Calculated properties

Crystal	Space group	Functional	Remark	Result	lab value
Cu$_2$Te	P$\bar{3}$m1	r2SCAN+D4	-	density 8.07 g/cm³; energy above competing phases 316 meV/atom; states at Fermi level 0.43 per eV per atom	Cu2Te (hexagonal, P6/mmm): density = 7.27 g/cm³
CoNi$_3$Si$_4$	Pm	r2SCAN meta-GGA	-	density 6.11 g/cm³; energy above competing phases 8 meV/atom; cohesive energy 5.14 eV/atom; states at Fermi level 0.25 per eV per atom	-
Pd$_3$InSi$_4$	P2$_1$/m	r2SCAN meta-GGA	-	density 6.58 g/cm³; energy above competing phases 99 meV/atom; cohesive energy 4.49 eV/atom; states at Fermi level 0.30 per eV per atom	-
H2CdF4	C2/m	rev-vdW-DF2	-	density 4.153 g/cm³; mean distance to the nearest neighbour 1.320 Å; lattice constant a 10.28 Å; lattice constant b 3.956 Å; lattice constant c 3.954 Å; β of the conventional cell 108.7 °	-
Co$_3$Ni	P6$_3$/mmc	r2SCAN meta-GGA	-	density 9.24 g/cm³; cohesive energy 4.70 eV/atom; states at Fermi level 0.50 per eV per atom	-
amorphous In47Zn30Al12Sn11 oxide	-	r2SCAN+rVV10	a learned potential made the glass	density 6.116 g/cm³; Young's modulus 109.503 GPa; mean coordination of the cations 5.086; mean bond length 2.065 Å; formation energy -1.891 eV/atom	-
amorphous (Al$_2$O$_3$)$_{0.46}$(SiO$_2$)$_{0.54}$	-	r2SCAN+rVV10	a learned potential made the glass	density 2.808 g/cm³; Young's modulus 107.370 GPa; mean coordination of the cations 4.281; mean bond length 1.740 Å; formation energy -3.089 eV/atom	-
chalcopyrite LiAlTe$_2$	-	HSE06 hybrid DFT	-	density 4.006 g/cm³; mean distance to the nearest neighbour 2.659 Å; lattice constant a 6.368 Å; lattice constant c 11.82 Å; mean distance from Te to its 4 nearest neighbours 2.695 Å	a = 6.351, c = 11.691 Å
CaCuSb	P6$_3$/mmc	r2SCAN+rVV10	-	density 5.43 g/cm³; energy above competing phases -58 meV/atom; cohesive energy 3.83 eV/atom; states at Fermi level 0.03 per eV per atom	-
TlBa6Zr6TaO21	R-3	r2SCAN meta-GGA	-	density 6.78 g/cm³; energy above competing phases -4 meV/atom; cohesive energy 6.76 eV/atom	-
TaNbO$_5$	P$\bar{1}$	r2SCAN+rVV10	-	density 7.08 g/cm³; energy above competing phases 2 meV/atom; cohesive energy 7.22 eV/atom	-
chalcopyrite CuAlS$_2$	-	r2SCAN meta-GGA	-	density 3.50 g/cm³; energy above competing phases -64 meV/atom; cohesive energy 4.32 eV/atom	density = 3.47 g/cm³ (chalcopyrite)
amorphous Al45La32Hf23 oxide	-	r2SCAN+rVV10	a learned potential made the glass	density 5.77 g/cm³	-
W2Re2AlSi7	Imm2	r2SCAN meta-GGA	-	density 10.02 g/cm³; energy above competing phases 53 meV/atom; cohesive energy 5.94 eV/atom; states at Fermi level 0.22 per eV per atom	-
amorphous Hf80La20 oxide	-	r2SCAN+rVV10	a learned potential made the glass	density 8.65 g/cm³	-
amorphous (SiO$_2$)$_{0.57}$(Al$_2$O$_3$)$_{0.212}$(ZrO$_2$)$_{0.218}$	-	r2SCAN+rVV10	a learned potential made the glass	density 3.146 g/cm³; Young's modulus 95.723 GPa; mean coordination of the cations 4.515; mean bond length 1.806 Å; formation energy -3.135 eV/atom	-